r2SCAN+U gives AlVSbO6 (space group P4_2nm) (for T = 600 K) a lattice thermal conductivity (a) of 8.5 W/(m K), a lattice thermal conductivity (b) of 8.5 W/(m K) and a lattice thermal conductivity (c) of 10 W/(m K).
r2SCAN+rVV10 gives RbSbS2 (space group P-1) an elastic constant (C24) of 0.1 GPa, an elastic constant (C25) of -0.8 GPa, an elastic constant (C26) of -0.2 GPa, an elastic constant (C34) of -0.2 GPa, an elastic constant (C35) of -7.7 GPa and an elastic constant (C36) of -0.4 GPa.
r2SCAN+rVV10 predicts that a Pd atom occupying a Mn lattice site in Cu2Sb-type manganese aluminum germanide (space group P4/nmm) (1 of 8 replaced) (remark: doubtful: it includes the strain energy of another functional's geometry) has a substitution energy of 0.0 eV.
Measurements on BaZn2As2 (tetragonal ThCr2Si2-type (beta), I4/mmm) find a band gap of 0.23 eV (ceramic, four-probe dc conductivity). HSE06 predicts that alpha-BaZn2As2 has a theoretical band gap of 0.8 eV.